1. Al2CaSiO6 (C2): an estimate of Ce³⁺'s light (r²SCAN+U ΔSCF and a learned potential's force constants) estimated Stokes shift of Ce³⁺ 0.33 eV, estimated width of each of Ce³⁺'s two emission bands at 300 K 242 meV
2. Li2LaAlO4 (P3121): an estimate of Ce³⁺'s light (r²SCAN+U ΔSCF and a learned potential's force constants) estimated Stokes shift of Ce³⁺ 0.36 eV, estimated width of each of Ce³⁺'s two emission bands at 300 K 254 meV